PBEsol predicts that a (100)-oriented GdCsTe4 surface (P4/nbm, no. 125) (6.8 Å thick film) has a mean distance to the nearest neighbour of 3.008 Å, a distance between the film's outermost nuclei of 5.549 Å and a shortest distance between two atoms of 2.790 Å.
PBE0, Reuss's bound, as under hydrostatic pressure predicts that 1T-VSe2 (P-3m1, no. 164) has a bulk modulus of 2 GPa. Experiment gives it a bulk modulus of 46.5 GPa (1T trigonal, 300 K, high-pressure powder x-ray diffraction).
r2SCAN+D3(BJ) predicts that C5H10N2Te2 (C2/c) (at 4 GPa) has a volume of 8.9 Å³/atom.
r2SCAN predicts that InRh5Ca2B2 (P4/mbm, no. 127) has an absorption of a small sphere in water (400 to 700 nm) of 18 μm²/μm³ and an absorption of a small sphere in water (700 to 1350 nm) of 7.5 μm²/μm³.